Q: What does r2SCAN, from the Fermi surface give for Mo3Te3I (space group R-3)?
A: The ⟨ωp⟩ is 1.17 eV.

Task: estimate the r2SCAN, from the Fermi surface result for intermetallic La5Rh3 (space group Pnma).
Answer: ⟨ωp⟩ 1.73 eV

Task: estimate the r2SCAN+rVV10, from the Fermi surface result for Ag2TeSe2 (space group C2/m).
Answer: ⟨ωp⟩ 3.17 eV

Q: What does r2SCAN+rVV10, from the Fermi surface give for SbO2 (space group Pbcn)?
A: The ⟨ωp⟩ is 2.76 eV.

Task: estimate the r2SCAN+rVV10, from the Fermi surface result for 1T'-TaTe2.
Answer: ⟨ωp⟩ 2.29 eV
As measured, it has a plasma energy of 2.83 eV (in the basal plane, 300 K, ab-plane reflectance).

Task: estimate the r2SCAN, from the Fermi surface result for intermetallic Zr4CoAg (space group P4/mmm).
Answer: ⟨ωp⟩ 3.18 eV